At the a Pourbaix diagram (r²SCAN, with tabulated energies of ions and oxides) level, CuAlSnSe4 in I-4 (pH: 7) shows an energy above the Pourbaix hull at pH = 7 and E = 1.23 V of 3.42 eV atom⁻¹, a fraction of non-O, non-H atoms dissolved or released as gas at pH 7 and 1.23 V of 57 % and a volume ratio of oxygen-containing solid products to the parent phase at pH 7 and 1.23 V of 0.6.